Simulation summary

According to HSE06, YFeGe2 in Cmcm, no. 63 has a volume of 17.6 Å³ per atom. At the PET-MAD-S 1.6 (machine-learned potential) level, RhSn in R-3m, no. 166 shows a volume of 17.9 Å³ per atom. Measurements on RhSn (P213) find a volume of 16.90 Å³/atom (diffraction). At the PET-MAD-S 1.6 (machine-learned potential) level, LaRh2Zn3 in P6/mmm, no. 191 (+2% axial strain in the [1-100] direction) shows a volume of 17.4 Å³ per atom. According to rSCAN, elpasolite Cs2NaYBr6 (biaxial ε∥ = +0.8%, (001) plane) has a volume of 36.7 Å³ per atom. When unstrained Cs2NaYBr6 (Fm-3m) is measured, the volume is 36.12 Å³/atom (diffraction). At the PBEsol+D3(BJ) level, ZnCdTe2 in Cm, no. 8 shows a volume of 29.5 Å³ per atom. According to r²SCAN, skutterudite PrFe4As12 has a volume of 16.8 Å³ per atom. According to LDA, Nb4ZnGaC2 in P-6m2, no. 187 has a volume of 14.1 Å³ per atom. At the r²SCAN level, potassium europium double molybdate in P-1, no. 2 shows a volume of 14.5 Å³ per atom. According to r²SCAN, LaMg2Zn2In2 in R-3m, no. 166 has a volume of 23.4 Å³ per atom. According to r²SCAN, Cr2As in Fm-3m, no. 225 (remark: not the ground state; doubtful) has a volume of 16.8 Å³ per atom. As measured, Cr2As (P4/nmm) has a volume of 13.64 Å³/atom (diffraction). According to r²SCAN, pyrite-type osmium diselenide has a volume of 17.8 Å³ per atom. As measured, it has a volume of 17.52 Å³/atom (diffraction). At the RPBE level, titanite (calcium titanosilicate) in C2/c, no. 15 shows a volume of 12.2 Å³ per atom. Experimentally, it has a volume of 11.43 Å³/atom (diffraction). According to PET-OMat-S (machine-learned potential), MgCd3Zn2Se6 in P3m1, no. 156 has a volume of 27.3 Å³ per atom. At the r²SCAN level, Ba2ZnSeO6 in Fm-3m (+2.4% biaxial strain in the (001) plane) shows a volume of 12.9 Å³ per atom. At the r2SCAN+rVV10 level, Ba2ZnUSe5 in Cmc2_1, no. 36 shows a volume of 29.0 Å³ per atom. According to r2SCAN+rVV10, Ba7At2Cl12 in P-6, no. 174 has a volume of 31.2 Å³ per atom.